Calculated properties

HSE gives ZrTi$_{4}$VN$_{6}$ (zirconium titanium vanadium nitride) (P3m1, No. 156) an atomic volume of 9.6 A^3/atom.

r²SCAN gives PuTl3 (Pm-3m) a D(E) averaged from about 0.4 eV below to about 0.4 eV above E$_{F}$ of 1.541 states/eV per atom and a largest on-site spin moment of 5.615 μB.

r²SCAN gives M-fergusonite lutetium orthoniobate (T = 300 K) a median mean free path Λ of thermal energy carriers of 19 nm, a median group velocity of heat-carrying phonons of 2.9 km s⁻¹ and a κ-weighted median phonon relaxation time of 5.9 ps.

r²SCAN predicts that Cu4Au5Al (P4/m) has a ΔH$_{f}$ of -0.14 eV per atom.

r²SCAN predicts that the Ni-Cu compound Ni$_{5}$Cu$_{4}$ (I4/mmm, No. 139) has a mean Ni Bader volume of 10.9 Å^3 and a mean Cu Bader volume of 10.8 Å^3.

r2SCAN+rVV10 predicts that CsTlZnI$_{4}$ (cesium thallium zinc iodide) (P2$_{1}$/m, No. 11) has a Zn–I nearest-neighbor distance of 2.59 Å, a Tl–I nearest-neighbor distance of 3.45 Å and a Cs–I nearest-neighbor distance of 3.75 Å.

r2SCAN+SOC gives Cd$_{4}$PbTe$_{5}$ (cadmium lead telluride) (R$\bar{3}$m, No. 166) (at a pressure of 4.5 GPa) a calculated band gap E$_{g}$ of 0.00 eV.

r²SCAN gives BaCu4Ga2 (I4/mcm) an avg. Bader charge (Ba) of 1.17 e, an avg. Bader charge (Cu) of -0.25 e and an avg. Bader charge (Ga) of -0.08 e.

r2SCAN-L gives ReB2-type ruthenium diboride (-1% [0001] uniaxial strain) an atomic volume of 8.9 A^3/atom. Experimentally, unstrained RuB2 (Pmmn) has a volume of 8.97 Å³/atom (diffraction).

r²SCAN gives dipraseodymium trioxide (Pr$_{2}$O$_{3}$) (Ia$\bar{3}$, No. 206) (T = 600 K) a percentage ratio of third-order to harmonic forces under classical thermal sampling of 22, a % of heat-carrying phonon scattering from 4ph processes of 6 and a wave-like tunneling share of κ$_{L}$ in percent of 17.

PBEsol+DMFT predicts that FeHf$_{2}$Si$_{2}$ (iron hafnium silicide) (P4/mbm, No. 127) has a largest paramagnetic-state d-shell local moment at long times of 0.509 μB, a maximum instantaneous local moment of a d shell of 1.780 μB and a quasiparticle mass enhancement of 1.592.

r²SCAN predicts that Ti$_{2}$Ge$_{3}$Si (C222$_{1}$, No. 20) has a ρλ figure of merit along the worst transport axis of 16.3 ×10⁻¹⁶ Ω m².